Calculated properties

Task: estimate the r2SCAN result for IrRh3Ba2Ge4 (#115).
Answer: ε′(633 nm) 0.64 and imaginary permittivity ε″ at 633 nm 14

Q: What does r²SCAN+rVV10 shifted to the HSE06 gap give for C10H16BrN3 (#9)?
A: The photon energy hν at the 1 per micron onset of direct absorption is 5.59 eV, the calculated absorption onset relative to the band gap is 0.02 eV, the photon energy hν at the 10 per micron onset of direct absorption is 5.64 eV, the direct-transition absorption coefficient α(589 nm) is 0.00 per μm and the ideal solar conversion efficiency of a 0.5 micron thick PV cell without phonon-assisted absorption is 0.0 %.

Q: What does r2SCAN give for NbTi2MgLiC2O3 (#160)?
A: The formation energy per atom is -2.04 eV atom⁻¹.

Task: estimate the r2SCAN result for GaRbO2 (#61).
Answer: hole effective mass along the c axis 4.0 m_0, hole effective mass along the b axis 4.4 m_0 and a-axis hole effective mass 14 m_0

Measurements on AlSb (F-43m) find a thermal conductivity of 56 W/(m K) (300 K).
Q: What does Boltzmann equation in the hybrid HSE06 give for cubic aluminum antimonide (temperature: 300)?
A: The mean phonon thermal conductivity at room temperature from Boltzmann transport with the HSE06 hybrid functional is 60.69 W/(m·K), the lattice contribution to the thermal conductivity at room temperature, minimized over direction (Boltzmann equation, HSE06 hybrid functional) is 60.69 W/(m·K), the max-to-min anisotropy ratio of the phonon thermal conductivity at room temperature from HSE06 BTE calculations is 1.00, the HSE06-BTE average phonon linewidth normalized by frequency at room temperature is 0.16 % and the κ_C/(κ_P + κ_C) at room temperature (phonon BTE, HSE06) is 0.40 %.

Task: estimate the r2SCAN result for SnMo3N (#221).
Answer: wavelength at the reflectance minimum 480 nm and reflectance at the local minimum of the reflection spectrum 55 %

Task: estimate the r2SCAN result for Ir4RhFe (#47).
Answer: average interband dielectric loss factor ε″ over the 800–2500 nm band 97

Task: estimate the HSE06+D3(BJ) result for C12F8N4S2 (C2/m) (at 1.5 GPa).
Answer: calculated smallest direct gap 1.367 eV